Calculated properties

## B8 AlAs, -2.4% equibiaxial strain in (0001)
HSE06 results
cell volume per atom: 17.4 Å³/atom
measured: unstrained AlAs (F-43m): volume 22.67 Å³/atom (diffraction)

## Cs3NdAs2O6 [P-3m1, No. 164]
r²SCAN results
cell volume per atom: 21.6 Å³/atom

## Zr2Pd2AlSb [I-42d, No. 122]
HSE06 results
cell volume per atom: 20.4 Å³/atom

## Mg3Ir3Si8 [F-43m]
r²SCAN results
cell volume per atom: 16.2 Å³/atom

## Ca3Pd3Tl2Pb [Amm2, No. 38]
r²SCAN results
cell volume per atom: 23.2 Å³/atom

## Pb2PaZrO8 [Cmmm, No. 65]
r²SCAN results
cell volume per atom: 14.7 Å³/atom

## GeBi4Te7 [P-3m1, No. 164], uniaxially strained by -1.6% along [11-20]
optB86b-vdW results
cell volume per atom: 33.1 Å³/atom

## Sr2CdSb2 [Cmc21], +1% uniaxial strain along [001]
r²SCAN results
cell volume per atom: 34.3 Å³/atom

## Ca2CdN2 [I4/mmm, No. 139]
r²SCANh results
cell volume per atom: 17.1 Å³/atom

## Mn3Ni4Zn [R-3m, No. 166]
r²SCAN results
cell volume per atom: 12.2 Å³/atom

## Mg4Ti5OsO16 [P1, No. 1]
r²SCAN results
cell volume per atom: 11.0 Å³/atom

## Ga3Se2S [C2/m]
HSE06+D3 results
cell volume per atom: 23.1 Å³/atom

## BaTiO3 [Amm2, No. 38]
MS2 results
remark: doubtful
cell volume per atom: 12.7 Å³/atom
measured: volume 12.87 Å³/atom (diffraction)

## Ta3Ru4Cu [Pmmm, No. 47]
r²SCAN results
cell volume per atom: 15.0 Å³/atom

## Ta3Nb3CN2 [P3m1, No. 156]
r²SCAN-L results
cell volume per atom: 13.7 Å³/atom

## ordered Ba0.75Ca0.25O [Cmmm, No. 65]
rigid-ion Morse (force field) results
cell volume per atom: 18.8 Å³/atom